DFT results

At the DFT-HSE06 level, holes in orthorhombic Ru2Ge3 shows a maximum power factor per unit relaxation time (PF/τ) at 300 K of 2.3 ×10¹⁰ W/(m K² s), a maximum power factor per unit relaxation time (PF/τ) at 600 K of 6.4 ×10¹⁰ W/(m K² s) and a maximum power factor per unit relaxation time (PF/τ) at 900 K of 11 ×10¹⁰ W/(m K² s).
According to r2SCAN+rVV10, Ba4SiAs4 [P-43n, No. 218] (at 600 K) has a frequency below which phonons contribute 50% of κL in 100 nm grains of 26 cm^-1 and a frequency below which phonons contribute 90% of κL in 100 nm grains of 55 cm^-1.
At the DFT-PBEsol level, Mn5Pt2PdNi2 intermetallic [P4/mmm, No. 123] shows a V/N of 13 Å³/atom.
According to r2SCAN+rVV10 shifted to the HSE06 gap, InGa2AlSe6 [C2/c] has an index of refraction at 589 nm along a principal axis tilted 30° from a of 3.12, a RI at 589 nm (along b) of 3.24 and a principal refractive index at 589 nm (axis inclined 42° to c) of 3.40.
According to EAM (force field), Ag5Al2 intermetallic [R-3m, No. 166] has a B0 of 102 GPa.
At the DFT-PBEsol level, a (100)-oriented Ga5P2Sb3 surface [Imm2, No. 44] (8.3 Å film) shows a valence band maximum below the vacuum level of 4.9 eV.
According to r2SCAN+rVV10 with HSE06 band edges, I4/mmm Mn2Au(110) on R-3m RbSmSe2(10-14) (remark: this method failed a lab check: a barrier's change between two metals on one substrate; 4f levels left out) has a barrier height ΦBn of 0.620 eV and a barrier height ΦBp of 1.89 eV.
According to r2SCAN+rVV10, a film of NbTe4 (100) (P4/mcc) on TaN (100) (Fm-3m) has a work of separation (WoS) of 0.990 J m⁻², a shortest film–substrate distance of 2.92 Å and a contact potential difference of 1.72 eV.
At the DFT-r2SCAN level, CeRh2O5 (cerium rhodium oxide) [Pnma, No. 62] shows a minimum Rh–O interatomic distance of 2.00 Å and a minimum Ce–O interatomic distance of 2.20 Å.
At the GW (G0W0@r2SCAN) level, L-SbOF [Pnma] shows a computed band gap of 5.2 eV.
According to DFT-r2SCAN, a random alloy of NbAs0.5P0.5 [I41md, No. 109] has an average first-neighbour Nb–As interatomic distance of 2.61 Å and an average first-neighbour Nb–P interatomic distance of 2.56 Å.
At the SCAN level, tetragonal TlInTe2 [I4/mcm] shows a length of lattice vector a of 8.608 Å and a c-axis lattice parameter of 7.243 Å. In experiments on it, a = 8.494 Å.
At the DFT-HSE06 level, the point defect Ag_Ba in BaAgScSe3 (barium silver scandium selenide) [P21/m, No. 11] shows a (0/-1) defect level above the top of the valence band of 0.03 eV and a (0/-1) defect level below the bottom of the conduction band of 1.39 eV.
According to DFT-r2SCAN, Nb4FeBi2 intermetallic [I4/mcm, No. 140] has an ωp of 1.70 eV, a Fermi velocity vF (rms) of 2.28 ×10⁵ m/s, an electrical resistivity times electron MFP of 43.2 ×10⁻¹⁶ Ω m², a minimum plasma energy ħω_p of 1.26 eV, a largest intraband plasma frequency of 2.35 eV and a resistivity scaling figure of merit ρλ for the best axis of 26.7 ×10⁻¹⁶ Ω m².
According to spin-polarised G0W0@HSE06 (with r2SCAN+U's spin-orbit coupling added), NiTeO4 [P21/c] has a conduction band edge spin splitting (HSE06+G0W0 with SOC) of 0.00 eV, a G0W0(HSE06) quasiparticle gap including SOC of 3.34 eV and an energy of the lowest unoccupied d state above the CBM (G0W0 on HSE06, with SOC) of 2.78 eV.
At the DFT-r2SCAN level, V4AuC2P [P-6m2, No. 187] shows an electrical resistivity at 300 K of 47 uOhm cm.